First-principles data

## barium digermanate (BaGe2O5) in Cmce
DFT-r2SCAN results
S_vib(50 K): 10.4 J/(mol K)
S_vib(100 K): 37.6 J/(mol K)
S_vib(200 K): 98.4 J/(mol K)
S_vib(298 K): 151.2 J/(mol K)
S_vib(600 K): 268.8 J/(mol K)
S_vib(1000 K): 365.6 J/(mol K)

## defect chalcopyrite HgIn2Te4
r2SCAN+rVV10 results
S_vib(50 K): 77.0 J/(mol K)
S_vib(100 K): 161.0 J/(mol K)
S_vib(200 K): 269.5 J/(mol K)
S_vib(298 K): 336.7 J/(mol K)
S_vib(600 K): 457.1 J/(mol K)
S_vib(1000 K): 546.0 J/(mol K)

## Nb2Pd3Se8 (niobium palladium selenide) in Pbam
DFT-r2SCAN results
S_vib(50 K): 49 J/(mol K)
S_vib(100 K): 151 J/(mol K)
S_vib(200 K): 322 J/(mol K)
S_vib(298 K): 439 J/(mol K)
S_vib(600 K): 659 J/(mol K)
S_vib(1000 K): 823 J/(mol K)

## Na2Ti6O13 in C2/m
DFT-r2SCAN results
S_vib(50 K): 27 J/(mol K)
S_vib(100 K): 101 J/(mol K)
S_vib(200 K): 262 J/(mol K)
S_vib(298 K): 405 J/(mol K)
S_vib(600 K): 716 J/(mol K)
S_vib(1000 K): 970 J/(mol K)
experiment: standard entropy 398.6 J/(mol K) (powder, 298.15 K, low-temperature calorimetry by Stuve)

## Ca6TiO8 (calcium titanium oxide) in Fm-3m
DFT-r2SCAN results
S_vib(50 K): 8 J/(mol K)
S_vib(100 K): 48 J/(mol K)
S_vib(200 K): 171 J/(mol K)
S_vib(298 K): 280 J/(mol K)
S_vib(600 K): 513 J/(mol K)
S_vib(1000 K): 698 J/(mol K)

## Ca2MnAs2 (calcium manganese arsenide) in Cmc21
DFT-r2SCAN results
S_vib(50 K): 16.0 J/(mol K)
S_vib(100 K): 56.5 J/(mol K)
S_vib(200 K): 125.0 J/(mol K)
S_vib(298 K): 170.5 J/(mol K)
S_vib(600 K): 255.5 J/(mol K)
S_vib(1000 K): 318.5 J/(mol K)

## HfTaMoO6 (hafnium tantalum molybdenum oxide) in P-31c
r2SCAN+U results
S_vib(50 K): 11.7 J/(mol K)
S_vib(100 K): 41.4 J/(mol K)
S_vib(200 K): 108.9 J/(mol K)
S_vib(298 K): 169.2 J/(mol K)
S_vib(600 K): 303.3 J/(mol K)
S_vib(1000 K): 412.2 J/(mol K)

## LaMn3Ga4O12 (lanthanum manganese gallium oxide) in Im-3
r2SCAN+U results
S_vib(50 K): 14 J/(mol K)
S_vib(100 K): 74 J/(mol K)
S_vib(200 K): 220 J/(mol K)
S_vib(298 K): 356 J/(mol K)
S_vib(600 K): 654 J/(mol K)
S_vib(1000 K): 896 J/(mol K)